First-principles data

Sc4S (space group R-3m) was studied in r2SCAN, where its E_hull equals 63 meV atom⁻¹, its cohesive energy equals 4.60 eV per atom, its DOS at E_F equals 0.71 per eV per atom, its Sommerfeld parameter γ from the bare DOS at E_F equals 8.35 mJ/(mol K²) and its mass density equals 3.08 g/cm3. Within r2SCAN, Sc2(HPO3)3 (space group P63/m) is found to have a constant-volume heat capacity (Cv, 50 K) of 46 J/(mol K), a constant-volume heat capacity (Cv, 100 K) of 107 J/(mol K), a constant-volume heat capacity (Cv, 200 K) of 192 J/(mol K), a constant-volume heat capacity (Cv, 298 K) of 246 J/(mol K), a constant-volume heat capacity (Cv, 600 K) of 337 J/(mol K) and a constant-volume heat capacity (Cv, 1000 K) of 381 J/(mol K). NpNi4Hg (space group F-43m) was studied in r2SCAN, where its E_hull equals 0.0 meV atom⁻¹, its cohesive energy equals 4.12 eV per atom, its DOS at E_F equals 0.46 per eV per atom, its Sommerfeld parameter γ from the bare DOS at E_F equals 6.48 mJ/(mol K²), its mass density equals 13.02 g/cm3 and its E_form (SOC) equals -0.236 eV per atom. perovskite barium zirconium trisulfide (BaZrS3) (element: Ba) was studied in r²SCAN, harmonic, where its upper edge divided by lower edge of the lowest-frequency gap in the r2SCAN phonon spectrum (set to 1 without a gap) equals 1.08, its ZPVE (r²SCAN) equals 31.9 meV atom⁻¹, its vib. entropy (298 K, r2SCAN) equals 174.5 J/(mol K), its mean vibration frequency of barium atoms with the r²SCAN meta-GGA equals 74 1/cm, its barium mean force constant ⟨F⟩ calculated with r2SCAN equals 56 N/m and its one-dimensional root-mean-square displacement of barium at 0 K from r2SCAN equals 0.044 Å. In the lab, it shows a standard entropy of 173.4 J/(mol K) (powder, 298.15 K, low-temperature calorimetry). Within PET-OMAD-S (machine-learned potential), MoV2 (space group Fd-3m) is found to have a lowest zone-centre optic mode frequency (negative when imaginary) of 169.5 1/cm, a directionally averaged linear coefficient of thermal expansion (CTE) at 300 K of 7.318 ×10⁻⁶ K⁻¹, a Gruneisen gamma at 300 K of 1.705, a constant-pressure heat capacity (Cp) at 300 K of 68.94 J/(mol K) and a standard entropy at 298.15 K of 82.68 J/(mol K). Within r2SCAN, Ba2Mg6Ag3 (space group P-62m) is found to have an E_hull of 87 meV atom⁻¹, a cohesive energy of 2.19 eV per atom, a DOS at E_F of 0.62 per eV per atom, a Sommerfeld parameter γ from the bare DOS at E_F of 15.9 mJ/(mol K²) and a mass density of 4.03 g/cm3. Within PBEsol+DMFT, IrRhAl4 (space group C2/m) is found to have an electronic specific heat coefficient of 3.036 mJ/(mol K²). Within r²SCAN+rVV10, a-B2O3–Al2O3–BaO (60 mol% B2O3, 21.8 mol% Al2O3, 18.2 mol% BaO) (remark: a learned potential made the glass) is found to have a S_vib at T = 300 K of 1.76 k_B per atom and an E_ZPE of 114 meV atom⁻¹. BaSr5Te6 (space group C2/m) was studied in r²SCAN+rVV10, where its 50 K vibrational entropy equals 98 J/(mol K), its 100 K vibrational entropy equals 248 J/(mol K), its 200 K vibrational entropy equals 438 J/(mol K), its 298 K vibrational entropy equals 554 J/(mol K), its 600 K vibrational entropy equals 761 J/(mol K) and its 1000 K vibrational entropy equals 913 J/(mol K). Ga2CrVO6 (space group R3) was studied in r²SCAN+U, where its 50 K vibrational entropy equals 5 J/(mol K), its 100 K vibrational entropy equals 27 J/(mol K), its 200 K vibrational entropy equals 94 J/(mol K), its 298 K vibrational entropy equals 158 J/(mol K), its 600 K vibrational entropy equals 305 J/(mol K) and its 1000 K vibrational entropy equals 426 J/(mol K). CaMnFeSi2 (space group I-4m2) was studied in r2SCAN, where its E_hull equals 61 meV atom⁻¹, its cohesive energy equals 4.26 eV per atom, its DOS at E_F equals 0.44 per eV per atom, its Sommerfeld parameter γ from the bare DOS at E_F equals 5.25 mJ/(mol K²) and its mass density equals 4.20 g/cm3. Hf2Nb2B3 (space group C2/m) was studied in PBEsol+DMFT, where its electronic specific heat coefficient equals 6.811 mJ/(mol K²). SrRh2Zn2 (space group I4/mmm) was studied in r2SCAN, where its cohesive energy equals 3.48 eV per atom, its DOS at E_F equals 0.41 per eV per atom, its Sommerfeld parameter γ from the bare DOS at E_F equals 4.90 mJ/(mol K²) and its mass density equals 7.44 g/cm3. Within r2SCAN, Co2Rh4Ir5 (space group C2/m) is found to have an E_hull of 43 meV atom⁻¹, a cohesive energy of 6.06 eV per atom, a DOS at E_F of 1.06 per eV per atom, a Sommerfeld parameter γ from the bare DOS at E_F of 27.4 mJ/(mol K²), a mass density of 16.61 g/cm3 and an E_form (SOC) of 0.008 eV per atom. CaFeRuGe2 (space group I-4m2) was studied in PBEsol+DMFT, where its electronic specific heat coefficient equals 56.25 mJ/(mol K²). Within r2SCAN, Mg6Sn2Ge (space group Immm) is found to have a constant-volume heat capacity (Cv, 50 K) of 55.8 J/(mol K), a constant-volume heat capacity (Cv, 100 K) of 135.9 J/(mol K), a constant-volume heat capacity (Cv, 200 K) of 194.4 J/(mol K), a constant-volume heat capacity (Cv, 298 K) of 209.7 J/(mol K), a constant-volume heat capacity (Cv, 600 K) of 220.5 J/(mol K) and a constant-volume heat capacity (Cv, 1000 K) of 223.2 J/(mol K).